First-principles data

monoclinic NbSb₂ (20-1)/orthorhombic LaRh (010) | r2SCAN+rVV10 | work of separation: 1.63 J m-2 | shortest interfacial contact distance: 2.60 Å | work function of the film minus that of the substrate: 2.11 eV
SrCrF₄ (space group C2/c) | r2SCAN+U | Cr local moment: 3.09 Bohr magnetons
ZrWCoSi₂ (space group I-4m2), +3% biaxial strain parallel to (001) | GGA-PBEsol | cell volume per atom: 15 Å3/atom
orthorhombic YSi (001)/trigonal SrSb₂O₆ (10-12) | r2SCAN+rVV10 | shortest interfacial contact distance: 1.74 Å | dipole-induced potential shift at the interface: -0.96 eV
Sc3Li2Zn (space group P4/mmm) | LDA | average DOS within approximately ±0.2 eV of the Fermi level: 1.270 states/eV per atom
Na₂Te₄O₉ (space group P-1) | r²SCAN | energy offset between the first and second valence bands: 0.11 eV
Sn2P2S6 (space group Pc) | r²SCAN | m_n* at 3° to the bc-plane normal: 0.34 m_e | effective mass of electrons at an angle of 3° to the crystallographic c axis: 1.6 m_e | electron effective mass m_e* along the b direction: 2.8 m_e
Na2Be5Zn3P6 (space group Cm) | GGA-PBEsol | ΔE_f: -0.3 eV/atom
LaCoGa₅ (space group P4/mmm) | optB88-vdW (remark: doubtful: it includes the strain energy of another functional's geometry) | ΔE_f: -0.4 eV/atom
Ba2La2NiTe2O12 (space group R-3), neutral Ba vacancy, 38-atom cell, from the pure elements | GGA-PBEsol (remark: doubtful) | defect formation enthalpy ΔH_f: 8.3 eV
LaSc₂Mg (space group Immm) | r²SCAN | ρλ figure of merit along the worst transport axis: 86.6 ×10⁻¹⁶ Ω m²
CsPbBr₃ (space group Cmcm), +1.2% biaxial strain parallel to (010) | HISS+SOC | calculated minimum direct band gap: 3.072 eV
Na5AgO4 (space group C2/m) | the RPA on the volume (on PBEsol's orbitals) | equilibrium volume V_0 within the random phase approximation (RPA): 14.85 Å3/atom
MgRuF₆ (space group R-3) | r²SCAN | zz component of the Mg electric-field-gradient tensor in its principal axis system: -0.53 ×10²¹ V/m² | asymmetry parameter η of the Mg EFG tensor: 0.28 | Mg quadrupolar coupling magnitude: 2.54 MHz | highest Mg NQR frequency: 0.750 MHz | zz component of the Ru electric-field-gradient tensor in its principal axis system: 25.1 ×10²¹ V/m² | asymmetry parameter η of the Ru EFG tensor: 0.04
Mg₄Cu₅Zn (space group P4/mmm), (1 1 0) slab, d_slab = 8.7 Å | vdW-DF2 | average DOS within approximately ±0.2 eV of the Fermi level: 0.369 states/eV per atom
CaGa₂AlON₃ (space group P3m1), temperature: 300 | r²SCAN | r2SCAN Boltzmann-transport lattice thermal conductivity κ_l along the best-conducting direction at 300 K: 54.07 W/mK | isotope-pure κ_ph at T = 300 K, averaged over directions (BTE, r2SCAN): 49.74 W/mK | τ_4ph⁻¹/τ_tot⁻¹ for heat-carrying modes (r2SCAN-BTE, T = 300 K): 4.0 % | r2SCAN BTE mean free path Λ_50 at 50% thermal conductivity accumulation at 300 K: 77.5 nm | r2SCAN-BTE κ_l ∥ a at 300 K: 54.07 W/mK | κ_ph(300 K) parallel to b from the Peierls–Boltzmann equation at the r²SCAN level: 54.07 W/mK
Y₂ZrCu₄Si₄ (space group Immm) | r²SCAN | Y 4d orbital occupancy per atom: 2.4 | occupied Y 4d band center relative to the Fermi level: -3.12 eV | Zr 4d orbital occupancy per atom: 3.1 | occupied Zr 4d band center relative to the Fermi level: -2.42 eV | Cu 3d orbital occupancy per atom: 9.7 | occupied Cu 3d band center relative to the Fermi level: -3.79 eV
Li2SnS3 (space group C2/c) | r²SCAN | ΔE_f: -1.0 eV/atom
Na₂Zn(CO₃)₂ (space group R-3) | r²SCAN | m_e* (DOS): 0.78 m_e | effective density of states for electrons at T = 300 K: 1.7e+19 cm^-3 | energy of the next conduction band above the lowest one: 1.11 eV | m_h: 6.0 m_e | hole density-of-states effective mass: 12 m_e | effective valence band density of states (300 K): 9.8e+20 cm^-3
BaAl₂Te₄ (space group P4/nbm), aluminum monovacancy, crystallographic site 2d, (x, y, z) = (0.75, 0.25, 0.5) | r2SCAN+rVV10 with HSE06 band edges | unpaired-electron count n_unp at a net charge of +1: 0.00 | unpaired-electron count n_unp at a net charge of 0: 1 | unpaired-electron count n_unp at a net charge of -2: 1 | unpaired-electron count n_unp at a net charge of -3: 0.00
RhOF (space group P2₁) | r²SCAN | E_hull: 96 meV per atom | cohesive energy (E_coh): 4.26 eV/atom | calculated density: 6.59 g cm⁻³
SrCaAgTe3 (space group Cmcm) | r2SCAN+rVV10 | wavelength of the dip in R(λ): 700 nm | reflectivity at the dip wavelength: 6 %
SrCaPt8B2 (space group P6/mmm) | r²SCAN | shortest Pt–B bond length: 2.17 Å | Pt–Pt nearest-neighbor distance: 2.75 Å | shortest Ca–Pt bond length: 3.12 Å | shortest Sr–Pt bond length: 3.18 Å
Hf₂N₂S (space group P6₃/mmc) | r²SCAN | G: 78.6 GPa | elastic modulus: 206 GPa | Poisson's coefficient ν: 0.31 | calculated density: 9.75 g cm⁻³ | bulk modulus under hydrostatic loading: 179 GPa | universal elastic anisotropy index: 0.15
Sr₂AlNbO₆ (space group P4/mmm) | MACE-MPA-0 (machine-learned potential) | bulk modulus B_0: 158 GPa
Ti₂Ni (space group I4/mcm) | HSE | cell volume per atom: 15 Å3/atom [experimental value: Ti2Ni (Fd-3m): volume = 14.94 Å³/atom (diffraction)]
Y2Pt3InAl4 (space group P-4m2) | r²SCAN | imaginary dielectric function ε_2 (interband only) at 3 eV: 8.8 | imaginary dielectric function ε_2 (interband only) at 5 eV: 7.8
Ta₃W (space group R-3m) | r²SCAN | Ta 5d orbital occupancy per atom: 4.0 | occupied Ta 5d band center relative to the Fermi level: -1.88 eV | W 5d orbital occupancy per atom: 5.0 | occupied W 5d band center relative to the Fermi level: -2.03 eV
orthorhombic BaPd (010)/rhombohedral Bi₂Te₃ (0001) | r2SCAN+rVV10 | shortest interfacial contact distance: 2.61 Å
Tl2HgSnSe4 (space group I-42m) | r2SCAN+rVV10 | highest phonon frequency ω_max: 248 cm^-1 | highest long-wavelength LO phonon frequency ω_LO: 248 cm^-1 | average phonon wavenumber: 96 cm^-1 | Debye temperature from the mean lattice vibrational frequency: 184 K | maximum phonon gap: 30 cm^-1 | zero-point energy: 17.8 meV per atom
AgTaO₃ (space group R-3c) | GGA-PBEsol | mean high-frequency relative permittivity: 6.919 | n_avg (long-wavelength limit, mean over directions): 2.630 | birefringence (n_e − n_o): 0.003
Cs₃VO(CO₃)(O₂)₂ (space group Cm), electron carriers | r2SCAN with spin–orbit coupling (remark: The electrons are so heavy that they may hop rather than move in bands, which the calculation assumes) | absolute Seebeck coefficient S(T = 900 K) at doping level N = 1e+18 cm⁻³: -763 μV K⁻¹ | absolute Seebeck coefficient S(T = 900 K) at doping level N = 1e+19 cm⁻³: -565 μV K⁻¹ | absolute Seebeck coefficient S(T = 900 K) at doping level N = 1e+20 cm⁻³: -366 μV K⁻¹ | absolute Seebeck coefficient S(T = 900 K) at doping level N = 1e+21 cm⁻³: -160 μV K⁻¹